Ga2AlN3 (space group P3m1) (-1% biaxial strain in the (0001) plane) was studied in DFT-LDA, where its calculated smallest direct gap equals 2.412 eV. Experimentally, Ga2AlN3 (alloy, P63mc) has a band gap of 4.09 eV (film, photoluminescence peak).

Within GW (G0W0 from PBEsol), rock-salt NaCl (space group Fm-3m) (at 6 GPa) is found to have a calculated smallest direct gap of 8.680 eV. As measured, NaCl (rock salt, Fm-3m) at ambient pressure has a band gap of 8.75 eV (mostly low-temperature values).

Within PBE0, CdZnGa4O8 (space group F-43m) is found to have a calculated smallest direct gap of 4.459 eV.

Within DFT (PBEsol), ZnO (zinc oxide) (at p = 12 GPa) is found to have a calculated smallest direct gap of 0.818 eV. Measurements on ZnO (adamantine, P63mc) at ambient pressure find a band gap of 3.3 eV (300 K).

A freestanding sheet of In2TeSe was studied in PBE+D3(BJ), where its calculated smallest direct gap equals 1.198 eV.

Within DFT (PBEsol), BaAlGeH (space group P3m1, no. 156) ((0001)-plane biaxial strain: -1%) is found to have a calculated smallest direct gap of 1.235 eV.

B6O (space group R-3m) was studied in HSE06 hybrid DFT, where its calculated smallest direct gap equals 2.832 eV.

Within TPSS, SiSn (space group P-6m2) (-1.6% biaxial strain in the (0001) plane) is found to have a calculated smallest direct gap of 0.357 eV.

Within DFT (PBE), Al2PAs (space group P-4m2) is found to have a calculated smallest direct gap of 1.459 eV.

Within DFT (PBEsol), KZnAs (potassium zinc arsenide) (space group P63/mmc, no. 194) is found to have a calculated smallest direct gap of 0.389 eV.

B2NAs (space group P-4m2) (+2% biaxial strain in the (100) plane, other dimensions held) was studied in HSE06 hybrid DFT, where its calculated smallest direct gap equals 0.736 eV.

Ga3P2As (space group P3m1, no. 156) (cell parameters taken from In3P2As) was studied in PBE0, where its calculated smallest direct gap equals 0.524 eV.

Within HSE06@PBE, ZnSe (zinc selenide) ((111)-plane biaxial strain: +3%) is found to have a calculated smallest direct gap of 1.752 eV. As measured, unstrained ZnSe (F-43m) has a band gap of 2.67 eV (300 K, direct).

MgCN2 (space group R-3m, no. 166) ((0001)-plane biaxial strain: -1.2%) was studied in HSE06@PBE, where its calculated smallest direct gap equals 5.958 eV.

Ge3Si7 (space group Cm, no. 8) was studied in PBE0@PBE, where its calculated smallest direct gap equals 2.083 eV.

Within DFT (PBEsol), K2Na2OCl2 (space group I4/mmm) is found to have a calculated smallest direct gap of 1.175 eV.

Within DFT-LDA, ScInN2 (scandium indium nitride) (space group P4/mmm, no. 123) (+5.4% [001]/[110] shear strain) is found to have a calculated smallest direct gap of 0.783 eV.

Sn2Ge3Te5 (space group C2/m, no. 12) was studied in HSE06 hybrid DFT, where its calculated smallest direct gap equals 0.421 eV.

Within mBJ, galena (PbS) ((111)-plane biaxial strain: +1.5%) is found to have a calculated smallest direct gap of 1.187 eV. Experimentally, unstrained PbS (rocksalt, Fm-3m) has a smallest direct gap of 0.41 eV (300 K).

Within HSE06@PBE, a freestanding sheet of InS (indium sulfide) (space group C2/m, no. 12) (2 layers thick) is found to have a calculated smallest direct gap of 2.790 eV. Experiment gives bulk InS (Pnnm) a smallest direct gap of 2.44 eV (single crystal, 300 K, optical measurements).

Na2Te (sodium telluride) (space group Fm-3m, no. 225) (at p = 6 GPa) was studied in GW (G0W0 from LDA), where its calculated smallest direct gap equals 4.013 eV.

inverse perovskite LiBaF3 was studied in DFT-LDA, where its calculated smallest direct gap equals 6.582 eV. In experiments on it, the optical gap is 10.08 eV (single crystal, VUV absorption edge).

A sheet of InSe (space group R3m) (3 layers) was studied in HSE06@PBE, where its calculated smallest direct gap equals 1.433 eV. As measured, bulk InSe (rhombohedral, R3m) has a smallest direct gap of 1.35 eV.

YPtSb (yttrium platinum antimonide) (space group F-43m, no. 216) was studied in PBE0, where its calculated smallest direct gap equals 1.698 eV. When it is measured, the band gap is 0.16 eV (high-temperature resistivity).